We ran r2SCAN+rVV10 on EuZnIn12Se7S7 (P3, no. 143) and found that its volume is 30.9 Å³ per atom. When non-crystalline (Hf0.59Zr0.41)O2 is calculated with r2SCAN+rVV10 (remark: a learned potential made the glass), the density is 7.83 g/cm³. When MnPd5P (P4/mmm, no. 123) is calculated with HSE12, the volume is 15.0 Å³ per atom. We ran HSE06 + spin-orbit coupling on p-type carriers in RbSrCl3 (Pnma, no. 62) (remark: The holes are so heavy that they may hop rather than move in bands, which the calculation assumes) and found that its highest power factor over relaxation time (900 K) is 7.2 ×10¹⁰ W/(m K² s). We ran r2SCAN meta-GGA on Co5Ge3 (C2/c, no. 15) and found that its largest atomic moment is 1.48 μB, its magnetisation is 0.00 T, its size of the spin polarisation at Fermi level is 0.00 % and its lead of parallel spins over the best other order is -21 meV per magnetic atom. We ran r2SCAN+U on elpasolite Rb2KFeF6 and found that its electron density of states mass is 27 m_e, its effective density of conduction states at 300 K is 3.6e+21 per cm³, its distance to the next conduction band of its spin is 0.00 eV, its distance to the conduction bottom of the other spin is 2.33 eV, its hole mass is 4.5 m_e and its hole density of states mass is 14 m_e. We ran r2SCAN meta-GGA on Rh2FeGa (Fm-3m, no. 225) and found that its interband ε2 (3 eV) is 20 and its interband ε2 (5 eV) is 6.4. We ran r2SCAN meta-GGA on Ag3ScO3 (R-3c, no. 167) and found that its formation energy is -1.43 eV per atom. We ran r2SCAN meta-GGA on RbZn2F6 (P-31m, no. 162) and found that its unscreened plasma energy of free electrons is 0.35 eV, its least unscreened plasma energy over polarisations is 0.07 eV, its lowest plasmon is 0.80 eV, its width of clear window above plasmon is 0.34 eV, its sunlight absorbed by an opaque piece is 82 % and its daylight through a 10 nm film is 81 %. When Ni5O6 (C2/m, no. 12) is calculated with r2SCAN+U+rVV10, the shear modulus is 92 GPa and the Young's modulus is 235 GPa. We ran vdW-DF2 on InSbNb2O8 (C2, no. 5) and found that its electron effective mass is 1.01 electron masses. Experiment gives Sr3Sn2O7 (Cmcm) a volume of 14.12 Å³/atom (diffraction). We ran r2SCAN meta-GGA on Sr3Sn2O7 (Cmmm) and found that its volume is 14.5 Å³ per atom. We ran r2SCAN + spin-orbit coupling on Bi2O3 (Pbcn) and found that its valence spin splitting is 0.00 meV, its valence spin splitting coefficient α is 0.00 eV Å, its conduction spin splitting is 0.00 meV and its conduction spin splitting coefficient α is 0.00 eV Å. When the cubic LaSe(100)/tetragonal InGaAs2(100) [zincblende (110)] interface is calculated with r2SCAN+rVV10 with HSE06 band edges (remark: this method failed a lab check: a barrier's change between two metals on one substrate), the electron barrier is -0.114 eV and the hole barrier is 0.673 eV. We ran HSE06 hybrid DFT on BaCaZrPbO6 (C2/m) (2 + 2 superlattice) and found that its formation energy is -2.58 eV per atom. When YRhSbO (P4/nmm, no. 129) is calculated with r2SCAN meta-GGA, the plasma frequency is 3.17 eV, the rms Fermi velocity is 4.18 ×10⁵ m/s, the resistivity times mean free path is 22.5 ×10⁻¹⁶ Ω m², the lowest plasma frequency is 0.65 eV, the highest plasma frequency is 3.85 eV and the resistivity times mean free path along best axis is 15.3 ×10⁻¹⁶ Ω m².